Computed values

| compound | space group | system | functional | remark | result | lab value |
|---|---|---|---|---|---|---|
| CaGe2F6 | C2/c, #15 | - | DFT (r2SCAN) | - | avg. Bader vol. (Ca) 12.1 Å^3; avg. Bader vol. (Ge) 23.2 Å^3; avg. Bader vol. (F) 17.5 Å^3 | - |
| Na2LiCeF8 | P2/m, #10 | - | DFT (r2SCAN) | - | VB1–VB2 splitting in the spin channel of the VBM 0.00 eV | - |
| Ca2PtZn3Ga4 | P-4m2, #115 | - | DFT (r2SCAN) | - | bare conduction-electron plasma energy Ep 5.96 eV; lowest principal unscreened plasma frequency 4.76 eV; lowest plasmon energy 13.26 eV; negative of the ratio of the real to the imaginary part of the permittivity at 633 nm 1.1; percentage of solar radiation absorbed by an opaque slab 31 %; luminous transmittance of a 10 nm thick film 34 % | - |
| Li2Cu2US4 | C2/m, #12 | - | r²SCAN shifted to the HSE06 gap | - | index of refraction at 589 nm along a principal axis tilted 27° from a 2.52; RI at 589 nm (58° from the c axis) 2.95; index of refraction for b-polarized light (589 nm) 3.48 | - |
| chalcopyrite copper indium diselenide | I-42d, #122 | copper self-interstitial (Cu_{i}), under the most favorable growth conditions for the defect | r²SCAN with HSE06 band edges | - | charge-state +1 formation energy (EF at the VB maximum) 0.60 eV; charge-state 0 formation energy (EF at the VB maximum) 1.35 eV | - |
| PaRuPt2 | P4/mmm, #123 | - | DFT (r2SCAN) | - | ħω_p 4.55 eV; √⟨v_F²⟩ 4.00 ×10⁵ m/s; resistivity–mean free path product (ρλ) 10.9 ×10⁻¹⁶ Ω m²; minimum unscreened plasma frequency 4.41 eV; ħω_p (max) 4.82 eV; ρλ product along the best axis 9.05 ×10⁻¹⁶ Ω m² | - |
| Ge2As2S5 | P-3m1, #164 | - | r²SCAN+rVV10 | - | formation energy -0.12 eV per atom | - |
| Cu3Sn | P63/mmc, #194 | (11-20) in-plane biaxial strain of +3% | HISS | - | mean atomic volume 14.8 A^3/atom | unstrained Cu3Sn (Cmcm): volume 14.29 Å³/atom (293 K, diffraction) |
| C9H8F7NSi | P-1 | - | r²SCAN+rVV10 | - | formation energy -0.74 eV per atom | - |
| In5B2Sb3As4 | R3m, #160 | - | PET-OMAD-S (machine-learned potential) | - | lowest zone-centre optic mode frequency (negative when imaginary) 19.48 1/cm | - |
| I-42m Zr3GeO8(001) on P63mc GaN(10-10) | - | - | r²SCAN+rVV10 with HSE06 band edges | - | valence band discontinuity ΔEv (positive if higher in Zr3GeO8) -1.98 eV; conduction band discontinuity ΔEc (positive if higher in Zr3GeO8) 0.537 eV | - |
| dichromium boride | I4/mcm, #140 | - | rMS-RPBEl | - | mean atomic volume 9.2 A^3/atom | volume 9.67 Å³/atom (diffraction) |
| C2H11N9O8 | Cc, #9 | - | r²SCAN+rVV10 shifted to the HSE06 gap | - | refractive index n (λ → ∞) 1.66; electronic dielectric constant 2.77; refractive index n (λ = 589 nm) 1.69; zero-frequency electronic birefringence Δn(0) 0.247; 589 nm birefringence 0.265; Abbe no. 36 | - |
| β-CuCNS | P63mc, #186 | bismuth on the sulfur site (Bi_{S}), on 1 of 8 sublattice sites | DFT (r2SCAN) | - | lattice parameter along the a axis 3.860 Å; c-axis length 11.01 Å; d_avg (doped site to nearest atom) 2.221 Å; ΔV/V (per-atom volumes) 4.699 % | - |
| amorphous gallium tin zinc oxide (Sn/(Ga+Sn+Zn) = 0.34, Zn/(Ga+Sn+Zn) = 0.27) | - | - | r²SCAN+rVV10 | a learned potential made the glass | specific mass 6.02 g/cm3 | - |
| CaHfGe2O7 | C2, #5 | - | DFT (r2SCAN) | - | upper limit of the phonon spectrum 919 1/cm; highest zone-center longitudinal optical phonon frequency 919 1/cm | - |